Simulation summary

monoclinic HfSnZrSe5Te (Cm)
functional: rVV10
bulk elastic modulus: 29 GPa

chalcopyrite copper indium telluride
functional: revPBE+D3
bulk elastic modulus: 51 GPa
experimental value: bulk modulus 36 GPa

BiInTa2O8 (P2/c)
functional: r2SCAN+rVV10
bulk elastic modulus: 168 GPa

CoNiGe (Pnma)
functional: DFT (r2SCAN)
bulk elastic modulus: 178 GPa

CoPtPd2Si4 (Pm)
functional: MACE-MPA-0 (machine-learned potential)
bulk elastic modulus: 167 GPa

C22H20CuN4O6 (P-1)
functional: r2SCAN+rVV10
bulk elastic modulus: 16 GPa

monoclinic zinc orthoarsenite (P2_1/c)
functional: DFT (r2SCAN)
bulk elastic modulus: 33 GPa

tetragonal Ti5VPt2 (P-4m2)
functional: DFT (r2SCAN)
bulk elastic modulus: 163 GPa